Values from experiment

Mn3TeO6 (trigonal corundum-related, Mg3TeO6 type, R-3, hexagonal axes, 60 atoms per cell, 300 K, powder diffraction) | experimental | unit cell volume 726.9 Å³, or 12.11 Å³ per atom
Y7Rh3 (Th7Fe3 type, P63mc, 20 atoms per cell) | experimental | unit cell volume 512.2 Å³, or 25.61 Å³ per atom
Np3Te4 (Th3P4 type, I-43d, Z = 4) | experimental | unit cell volume 830.6 Å³, or 29.66 Å³ per atom
Ca2SiCl2O3 (I4, Z = 8, diffraction) | experimental | unit cell volume 1070 Å³, or 16.71 Å³ per atom
TlBa2CuO5 (1201, P4/mmm, 9 atoms per cell) | experimental | unit cell volume 141.4 Å³, or 15.71 Å³ per atom
LiF (Fm-3m, Z = 4, 300 K) | experimental | unit cell volume 65.44 Å³, or 8.18 Å³ per atom
TaAl3 (I4/mmm, Z = 2, 293 K, diffraction) | experimental | unit cell volume 126 Å³, or 15.75 Å³ per atom
BaMnO3 (4H, P63/mmc, 20 atoms per cell) | experimental | unit cell volume 253.9 Å³, or 12.69 Å³ per atom
ScCuO2 (P63/mmc, Z = 2, 250 K, diffraction) | experimental | unit cell volume 102.3 Å³, or 12.79 Å³ per atom
(PNCl2)4 (P42/n, 32 atoms per cell) | experimental | unit cell volume 690.4 Å³, or 21.57 Å³ per atom
UN (Fm-3m, 8 atoms per cell, diffraction) | experimental | unit cell volume 116.2 Å³, or 14.53 Å³ per atom
(NH4)2SnCl6 (Fm-3m, Z = 4, 298 K, X-ray powder diffraction) | experimental | unit cell volume 1018 Å³, or 14.97 Å³ per atom